Tm2NiSn6 (Cmmm) | DFT-r2SCAN | TCR at room temperature 0.35 % per K | electrical resistivity at 77 K 3.2 μΩ cm | ρ<sub>wire</sub> (8 nm, 300 K, best of three axes) 26 μΩ cm | 300 K current-weighted mean free path of conduction electrons 12 nm | τ<sub>Drude</sub> (300 K) 13 fs | κ<sub>e</sub> (Wiedemann–Franz, 300 K) 43 W/m·K
lanthanum bismuth selenide (LaBiSe) (P4/nmm) | r2SCAN+rVV10 | D(E<sub>F</sub>) 0.057 per eV per atom
intermetallic Rb<sub>2</sub>Au<sub>5</sub>In<sub>8</sub> (P-3m1), spin-orbit: if heavy | the Boltzmann equation for a metal (r2SCAN, scaled by Ziman's formula, with PBEsol's spin-orbit correction) | phonon-limited resistivity at 77 K from the Ziman formula (r2SCAN, including any spin-orbit correction) 7.04 μΩ cm
intermetallic Pd<sub>2</sub>Ag<sub>13</sub> (P-1) | DFT-r2SCAN | Pd–Ag nearest-neighbor distance 2.83 Å | nearest-neighbour Ag–Ag distance 2.85 Å
Al2AsP (P-4m2) | DFT-r2SCAN | absolute value of the nuclear quadrupole coupling constant of arsenic 10.6 MHz | highest As NQR frequency 5.28 MHz | V<sub>zz</sub> at the P nucleus -0.58 ×10²¹ V/m² | EFG asymmetry parameter η at the P site 0.00
lithium tantalum oxide (Li<sub>3</sub>TaO<sub>4</sub>) (P2/c), electrons as charge carriers | r2SCAN + spin-orbit coupling | Seebeck coefficient S at T = 600 K and doping concentration 1e+18 cm⁻³ -738 μV K⁻¹ | Seebeck coefficient S at T = 600 K and doping concentration 1e+19 cm⁻³ -540 μV K⁻¹ | Seebeck coefficient S at T = 600 K and doping concentration 1e+20 cm⁻³ -346 μV K⁻¹ | Seebeck coefficient S at T = 600 K and doping concentration 1e+21 cm⁻³ -168 μV K⁻¹
nickel gallium germanide (Ni<sub>2</sub>GaGe) (Fm-3m) | DFT-r2SCAN | magnetization M 0.00 Bohr magnetons per atom
intermetallic Ca<sub>2</sub>Rh<sub>3</sub>Au (R-3m) | DFT-PBEsol | bulk modulus K 133 GPa
SrCa2F6 (P-31m) | GW (G₀W₀@HSE06) | calculated E<sub>g</sub> 11.00 eV
intermetallic Ti<sub>2</sub>PdAu (P4/mmm) | DFT-r2SCAN | V<sub>zz</sub> at the Ti nucleus 1.44 ×10²¹ V/m² | EFG asymmetry parameter η at the Ti site 0.00 | absolute value of the nuclear quadrupole coupling constant of titanium 8.60 MHz | highest Ti NQR frequency 1.84 MHz | V<sub>zz</sub> at the Pd nucleus -2.34 ×10²¹ V/m² | EFG asymmetry parameter η at the Pd site 0.00
Ag2ZnGeSe4 (I-4), Ge on Zn's site | r2SCAN with HSE06 band edges (remark: further charges may be stable) | (+2/0) defect level above the top of the valence band 0.62 eV | (+2/0) defect level below the bottom of the conduction band 0.64 eV
MnMoO4 (I-4) | r2SCAN+U+rVV10 | E_above_hull 168 meV atom⁻¹ | calculated density 2.18 g cm⁻³ [observed: MnMoO4 (α, C2/m): density = 4.05 g/cm³ (297 K, pycnometry)]
SrGe2I6 (C2/m) | DFT (LDA) | calculated E<sub>g</sub> 2.18 eV
CsMg2Zn2P3 (Pmmm) | DFT-HSE06 | calculated E<sub>g</sub> 1.79 eV
Rh2O3(II)-type Fe<sub>2</sub>O<sub>3</sub> | HSE06, on the structure from r2SCAN+U | high-frequency relative permittivity 6.39 [observed: Fe2O3 (R-3c): electronic permittivity = 6.7 (single crystal, along c, infrared reflectivity)]
YAuPb (F-43m), holes | HSE06 + spin-orbit coupling | Seebeck coefficient S at T = 600 K and doping concentration 1e+18 cm⁻³ -39 μV K⁻¹ | Seebeck coefficient S at T = 600 K and doping concentration 1e+19 cm⁻³ -34 μV K⁻¹ | Seebeck coefficient S at T = 600 K and doping concentration 1e+20 cm⁻³ 18 μV K⁻¹ | Seebeck coefficient S at T = 600 K and doping concentration 1e+21 cm⁻³ 37 μV K⁻¹